Formula, Symmetry, System, Theory, Remark, Result, lab value
intermetallic SrAu6Zn, P4/mmm, -, DFT (r2SCAN), -, volume 20.8 A^3/atom, -
Fr2YCuBr6, Fm-3m, -, r2SCAN+rVV10, -, Y 4d orbital occupancy per atom 1.7; Cu 3d orbital occupancy per atom 9.9; mean energy of the filled copper 3d states measured from the valence band edge -0.50 eV; Br 4p orbital occupancy per atom 5.5; mean energy of the filled bromine 4p states measured from the valence band edge -3.06 eV, -
thallium silver sulfide (Tl3AgS2), C2/m, -, r2SCAN+rVV10, -, E_form -0.31 eV per atom, -
intermetallic La3Rh3Ga, Cmcm, -, DFT (r2SCAN), -, Vzz(Ga) 11.8 ×10²¹ V/m²; gallium electric field gradient (EFG) asymmetry parameter 0.27; magnitude of the Ga quadrupole coupling constant 48.8 MHz; highest zero-field quadrupole resonance frequency of the Ga nuclei 24.7 MHz, -
TiPdGe on top of CdTe(110), -, -, r2SCAN with HSE06 band edges, this method failed its lab check, electron injection barrier 0.13 eV; hole injection barrier 1.11 eV, -
NaAg(CN)2, C2/c, -, DFT (r2SCAN), -, average Bader volume of Na 8.7 Å3; average Bader volume of Ag 25.7 Å3; average Bader volume of C 13.0 Å3; average Bader volume of N 21.3 Å3, -
TiS2I2, C2/m, "atomically thin sheet, 3-layer stack", rVV10, -, energy of cleavage 0.29 J/m2, -
niobium rhodium silicide (NbRhSi), Pnma, -, r2SCAN + spin-orbit coupling, "The undoped crystal's own electrons and holes change the coefficient by 10 μV/K or more up to 10²¹ per cm³ at 300 K, up to 10²¹ at 600 K and up to 10²¹ at 900 K, and the second set's often at heavier doping and lower temperature too. Those values hang on the overlap, and on giving electrons and holes the same relaxation time. HSE06 gives these bands no gap", Seebeck tensor component Scc at 300 K without doping 11 μV/K; Seebeck tensor component Scc at 600 K without doping 8 μV/K; Seebeck tensor component Scc at 900 K without doping 1 μV/K, -
Au2O(SeO3)2, Pba2, -, r2SCAN + spin-orbit coupling, "The undoped crystal's own electrons and holes change the coefficient by 10 μV/K or more up to 10¹⁸ per cm³ at 900 K, and the second set's often at heavier doping and lower temperature too. Those values hang on the gap, and on giving electrons and holes the same relaxation time. r2SCAN usually makes a gap too narrow. HSE06 gives these bands a gap of 3.03 eV; The holes are so heavy that they may hop rather than move in bands, which the calculation assumes", "S (undoped, 900 K) -973 μV/K", -
LiCu(SO4)F, C2/c, -, r2SCAN and HSE06, -, frequency of the most intense IR-active phonon 1047 cm^-1; intensity of the strongest IR band 919 km/mol; sum of IR intensities 4602 km/mol; maximum polar LO phonon wavenumber 1257 cm^-1, -
intermetallic Ti2Ga, I4/mmm, -, DFT (r2SCAN), -, volume 16.2 A^3/atom, Ti2Ga (P63/mmc): volume = 16.15 Å³/atom (diffraction)
sodium thallium barium bromide (NaTlBa2Br6), R3, -, r2SCAN+rVV10 shifted to the HSE06 gap, -, direct optical absorption onset E_onset at 1 μm⁻¹ 4.91 eV; calculated absorption edge offset above Eg 0.01 eV; direct optical absorption onset E_onset at 10 μm⁻¹ 5.22 eV; direct optical absorption coefficient α at λ = 589 nm 0.00 per μm; photovoltaic efficiency limit of a 0.5 μm film from direct optical transitions 0.0 %, -
barium chromium hydride (Ba2CrH6), Fm-3m, -, r2SCAN + spin-orbit coupling, -, Cr orbital magnetic moment (spin quantization axis along a) -0.021 μB, -
Te2O3F2, P-1, "atomically thin sheet, 1-layer", TASK, -, calculated Eg 4.80 eV, -
AlWMo2Co12, P-6m2, -, PET-OMat-S (machine-learned potential), without LO-TO splitting, ω_max(Γ) 335 cm^-1, -
NaCa2SbO, P4/mmm, -, hybrid DFT (HSE06), -, volume 21.3 A^3/atom, -
TlBaAsS4, P21/m, -, r2SCAN+rVV10 shifted to the HSE06 gap, -, refractive index for 589 nm light polarised at an angle of 34° to the a-axis 2.44; refractive index n along [010] at λ = 589 nm 2.47; refractive index n for 589 nm light polarised at 16° to the c axis 2.55, -
barium silver tin sulfide (BaAgSn2S6), C2/c, -, r2SCAN+rVV10, -, total DOS at the Fermi energy calculated with SOC 0.32 per eV per atom, -
magnesium indium chromium sulfide (Mg2InCr3S8), R-3m, 300 K, DFT (r2SCAN), -, frequency at 50% cumulative lattice thermal conductivity for 100 nm grains 81 cm^-1; frequency at 90% cumulative lattice thermal conductivity for 100 nm grains 221 cm^-1, -
aluminum selenide (Al2Se3), Cc, 300 K, DFT (r2SCAN), -, median mean free path of heat-carrying phonons 85 nm; median vg (heat carriers) 2.1 km/s; median τ of heat-carrying phonons 37 ps, -
Na3Mn2PaTe6, C2/m, -, r2SCAN+rVV10, -, conduction-band density-of-states effective mass 23 m₀; NC (300 K) 2.7e+21 cm⁻³; gap to the next-higher conduction band in the same spin channel 0.08 eV; effective mass of holes 1.2 m₀; valence band DOS mass 1.5 m₀; effective valence band density of states (300 K) 4.7e+19 cm⁻³, -
ordered CaGa0.5Al1.5, R-3m, -, DFT (r2SCAN), -, elastic stiffness constant C11 123 GPa; elastic stiffness constant C12 28.5 GPa; elastic stiffness constant C13 31.3 GPa; elastic stiffness constant C33 115 GPa; elastic stiffness constant C44 45.0 GPa; elastic stiffness constant C14 -0.5 GPa, -
intermetallic PdCuAg2, Pmma, -, DFT (r2SCAN), -, calculated Eg 0.00 eV, -
intermetallic RhPtZnIn, F-43m, -, DFT (r2SCAN), -, C_abs/V of a small sphere in water (400–700 nm) 19 μm²/μm³; C_abs/V of a small sphere in water (700–1350 nm) 7.6 μm²/μm³, -